First-principles data

Gd₂OsO₇ [No. 4] was studied in DFT-r2SCAN, where its largest atomic moment equals 6.83 μB, its magnetisation equals 0.00 T and its lead of parallel spins over the best other order equals -1.4 meV per magnetic atom.

Within DFT-r2SCAN, TlAg(CN)₂ [No. 123] (remark: without LO-TO splitting) is found to have a highest zone-center phonon frequency of 2186 cm-1.

Na₃Hg₂ [No. 136] (non-spin-polarized) was studied in DFT-PBE, where its formation energy equals -0.23 eV/atom. In the lab, Na3Hg2 (P42/mnm) shows a formation enthalpy of -96 kJ/mol (298 K).

K₄S₃Cl₂ [No. 36] was studied in r2SCAN+rVV10, where its density equals 2.10 g/cm³ and its cohesive energy equals 3.26 eV/atom.

Within HSEsol, Cs₂CuSb [No. 67] is found to have a formation energy of -0.35 eV/atom.

Within DFT-PBE, HfVSi [No. 139] is found to have a density of 8.88 g/cm³, an energy above competing phases of 18 meV/atom, a cohesive energy of 6.16 eV/atom and a states at Fermi level of 0.50 per eV per atom.

Within r2SCAN+rVV10, KAgCl₂ [No. 123] is found to have a formation energy of -1.43 eV/atom.

Within r2SCAN+rVV10, Cs₂SrCdBr₆ [No. 14] is found to have a highest vibration at Γ, without the longitudinal shift of 174 cm⁻¹, a frequency of the strongest Raman line of 174 cm⁻¹, a scattering efficiency of the strongest Raman line above 50 cm⁻¹ of 21.1 10⁻⁹ per cm and steradian, a scattering efficiency of all the Raman lines above 50 cm⁻¹, longitudinal ones aside of 67.0 10⁻⁹ per cm and steradian and a share of the strongest Raman line in the area of all above 50 cm⁻¹, longitudinal ones aside of 31 %.

Within MACE-MPA-0 (machine-learned potential), Au [Fm-3m] is found to have a volume of 18.1 Å³/atom. When Au (Fm-3m) is measured, the volume is 16.88 Å³/atom (293 K, diffraction).

Ca₃BN₃ [No. 123] was studied in DFT-PBE, where its lowest optical phonon at the zone centre (negative if imaginary) equals 109.7 cm⁻¹.

Within DFT-r2SCAN, Pa₁₄Ni₈Cu₄₂Al [No. 174] is found to have a lowest plasma frequency of any direction of 0.87 eV, a highest plasma frequency of any direction of 1.00 eV, a plasma frequency along a of 0.87 eV, a plasma frequency along b of 0.87 eV, a plasma frequency along c of 1.00 eV and a root-mean-square Fermi velocity of 0.91 10⁵ m/s.

Within r2SCAN+rVV10, TlPbSCl [P-1] (remark: without LO-TO splitting) is found to have a highest zone-center phonon frequency of 261 cm-1.